First-principles data

C2H5N3S2 (P21) / HSE06 / computed bandgap energy: 3.2 eV
tetrahedrite Cu12Sb4S13 / PBE / computed bandgap energy: 0.0 eV
GaAlO3 (C2/c) / HSE06 / computed bandgap energy: 4.9 eV; vs lab value: GaAlO3 (alloy, R-3c): band gap 6.45 eV (film, XPS energy-loss onset)
Tb3ReO7 (Amm2) / HSE06 (remark: 4f levels left out) / computed bandgap energy: 1.7 eV
K5BrCl4 (C2/m) / HSE06 / computed bandgap energy: 6.1 eV
CsLiPr2S4 (Cmcm) / r²SCAN+rVV10 (remark: 4f levels left out) / computed bandgap energy: 2.1 eV
Ca2(CN2)F2 (P-3m1) / HSE06 / computed bandgap energy: 5.4 eV
Hf3V (Cmcm) / r2SCAN / computed bandgap energy: 0.0 eV
Cs2ZnSiTe4 (I-42m) / evGW0@PBEsol / computed bandgap energy: 2.5 eV
Ca3Rh2H (C2/c) / r2SCAN / computed bandgap energy: 0.0 eV
Mg3Pt2Au (P4/mmm), biaxial ε∥ = +0.75%, (110) plane / r2SCAN / computed bandgap energy: 0.0 eV
AlTiSbO6 (P4_2nm) / r2SCAN / computed bandgap energy: 2.1 eV
Cu2Cd0.75Mg0.25SiSe4 (Pmn2_1), random substitutional alloy / HSE06 / computed bandgap energy: 1.7 eV
AlInSi2O7 (C2) / LDA / computed bandgap energy: 3.7 eV
HgMgSe2 (Pmc2_1), biaxial ε∥ = +1.2%, (001) plane / r²SCAN0 / computed bandgap energy: 2.4 eV
ScSbTe (Pnma) / r²SCAN+rVV10 / computed bandgap energy: 0.1 eV
LaSc2Ga2N5 (R-3m) / GW (G0W0@r²SCAN) / computed bandgap energy: 0.6 eV
Be3P2 (I4_1/acd) / r2SCAN / computed bandgap energy: 1.2 eV
Na2HgO2 (I4/mmm) / DD-r²SCANH with spin-orbit coupling / computed bandgap energy: 4.0 eV
eskolaite (Cr2O3) / revPBE / computed bandgap energy: 1.6 eV; vs lab value: band gap 3.3 eV (mostly optical)
Sr2AlPaO6 (P2_1/c) / HSE06 / computed bandgap energy: 5.4 eV
Sc4AuZn3 (P4/mmm) / r2SCAN / computed bandgap energy: 0.0 eV
La2ThSe5 (Pnma) / HSE06 / computed bandgap energy: 1.8 eV
orthorhombic BiFeO3(001) surface, t_film = 5.4 Å / HSE06 (remark: not the ground state) / computed bandgap energy: 2.3 eV